Computed values

Task: estimate the r2SCAN+rVV10 result for the zirconium vanadium telluride Zr2VTe4 [C2/m, monoclinic].
Answer: NN V–Te separation 2.77 Å and NN Zr–Te separation 2.87 Å

Q: What does r2SCAN give for Sc6GaSn2 [P-62m]?
A: The C11 is 141 GPa, the C12 is 42.1 GPa, the C13 is 50.5 GPa, the C33 is 100 GPa and the C44 is 51.9 GPa.

Q: What does r2SCAN + spin-orbit coupling give for p-type conduction in magnesium cadmium telluride Mg3CdTe4 [P-43m, cubic]?
A: The thermopower at 900 K for a doping level of 1e+18 cm⁻³ is 691 μV K⁻¹, the thermopower at 900 K for a doping level of 1e+19 cm⁻³ is 493 μV K⁻¹, the thermopower at 900 K for a doping level of 1e+20 cm⁻³ is 298 μV K⁻¹ and the thermopower at 900 K for a doping level of 1e+21 cm⁻³ is 129 μV K⁻¹.

Q: What does HSE06 give for FeBO3 [P63/mmc]?
A: The max. abs. magnetic moment per Fe atom (within atomic spheres) is 4.08 μB.
In the lab, FeBO3 (R-3c) shows an ordered moment of 4.7 μB (for Fe, 77 K).

Task: estimate the r2SCAN result for L12 Cu3Fe (remark: not the ground state; doubtful).
Answer: lowest Γ-point phonon frequency excluding acoustic modes (imaginary reported as negative) 165.4 cm^-1

Task: estimate the PET-MAD-S 1.6 (machine-learned potential) result for GeK2MgS4 [I-42m, tetragonal].
Answer: lowest Γ-point phonon frequency excluding acoustic modes (imaginary reported as negative) 84.25 cm^-1

Q: What does v2-sregTM give for Ge4PbSi3 [R3m, rhombohedral] ((0001) biaxial strain, ε = -1.5%)?
A: The electronic density of states near the Fermi level (within about 0.2 eV) is 0.163 states/eV per atom.

Task: estimate the r2SCAN+U result for CrFO3Se [P-1, triclinic] (at 600 kelvin).
Answer: phonon thermal conductivity 4.2 W/(m·K), lattice thermal conductivity κ_l in the absence of isotopic disorder 4.2 W/(m·K), κ_L at 100 nm grain size 3.3 W/(m·K), lattice thermal diffusivity α_L 1.4 mm²/s, ρc_v 3.11 MJ/(m³ K) and heat-capacity-weighted mean anharmonic linewidth relative to frequency (%) 3.6

Q: What does r2SCAN give for ZrAg4Zn5 intermetallic [P4/mmm, tetragonal]?
A: The real relative permittivity (n² − k²) at 633 nm is -11 and the dielectric loss factor ε″ at 633 nm wavelength is 7.6.

Task: estimate the r2SCAN result for the scandium gallium oxide ScGaO3 [P63cm, hexagonal].
Answer: maximum phonon frequency 734 cm^-1, highest LO phonon frequency at Γ 734 cm^-1, mean vibrational frequency 381 cm^-1, first-moment Debye temperature 731 K, largest gap in the vibrational density of states (VDOS) 0 cm^-1 and ZPE 70.9 meV per atom

Task: estimate the r2SCAN with HSE06 band edges result for zirconium substituting for scandium (Zr_{Sc}) in magnesium scandium sulfide MgSc2S4 [Fd-3m, cubic] (under the most favorable growth conditions for the defect) (remark: further charges may be stable).
Answer: formation energy E_f of the defect with charge +1 for a Fermi level at the top of the valence band -1.86 eV

Task: estimate the r2SCAN with HSE06 band edges result for C on P's site in MgSnP2 [I-42d] (in the growth that favours it most) (remark: further charges may be stable).
Answer: formation energy E_f of the defect with charge +2 for a Fermi level at the top of the valence band 3.96 eV, formation energy E_f of the defect with charge 0 for a Fermi level at the top of the valence band 3.46 eV and formation energy E_f of the defect with charge -1 for a Fermi level at the top of the valence band 3.80 eV

Q: What does r2SCAN give for Fe6CoAl intermetallic [P4/mmm, tetragonal]?
A: The rigidity modulus is 91 GPa and the Young's modulus is 232 GPa.

Task: estimate the r2SCAN+rVV10 result for trigonal Mg3Sb2 (01-11) (outermost layer Sb, subsurface Mg).
Answer: isotropic surface stress f (tensile positive) -0.2 N/m

Q: What does r2SCAN+rVV10 with HSE06 band edges give for fcc Cu(111) deposited on hexagonal CaIn2P2(0001) (remark: this method failed a lab check: a barrier's change between two metals on one substrate)?
A: The n-SBH is 1.21 eV and the p-SBH is -0.0712 eV.

Q: What does r2SCAN give for V4SiC2As [P-6m2]?
A: The heat of formation is -0.58 eV per atom.

Q: What does r2SCAN give for BaBrO6RbSr [R3m, rhombohedral]?
A: The lowest Γ-point phonon frequency excluding acoustic modes (imaginary reported as negative) is 98.36 cm^-1, the one-third of the trace of the high-frequency dielectric tensor is 3.242 and the polarization-averaged long-wavelength refractive index is 1.801.

Q: What does r2SCAN+rVV10 give for As5Ba8Br [I-4, tetragonal]?
A: The average Bader charge of Ba is 1.27 e, the average Bader charge of As is -1.86 e and the average Bader charge of Br is -0.87 e.

Q: What does r2SCAN give for BaRhAl intermetallic [Pnma, orthorhombic]?
A: The reflectance (λ = 450 nm) is 51 %, the reflectance (λ = 550 nm) is 54 %, the reflectance (λ = 633 nm) is 54 % and the reflectance (λ = 650 nm) is 53 %.

Task: estimate the r2SCAN+rVV10 with HSE06 band edges result for lithium substituting for strontium (Li_{Sr}) in strontium bismuth iodide Sr4BiI5 [C2/m, monoclinic] (on the 4i (0.5, 0, 0.76) site) (remark: further charges may be stable).
Answer: FWHM at 300 K of the luminescence from electron capture by a centre of charge 0 0.32 eV

Task: estimate the HSE06 result for the magnesium zinc oxide MgZnO2 [Pmmn, orthorhombic].
Answer: calculated smallest direct gap 4.84 eV
Measurements on MgZnO2 (alloy, P63mc) find a band gap of 4.5 eV (film).

Task: estimate the r2SCAN+rVV10 shifted to the HSE06 gap result for Ag3NbSe4 [P-43m].
Answer: optical absorption coefficient for vertical transitions at a wavelength of 589 nm 0.00 per μm and ideal PCE at 0.5 μm absorber thickness (direct transitions only) 7.9 %

Q: What does r2SCAN give for CaAgSb [Pnma]?
A: The mean Ca on-site force constant is 61 N/m, the mean Ag on-site force constant is 42 N/m and the mean Sb on-site force constant is 98 N/m.

Task: estimate the r2SCAN+rVV10 result for AsCuSe [Pnma, orthorhombic].
Answer: magnetization M 0.00 μB/atom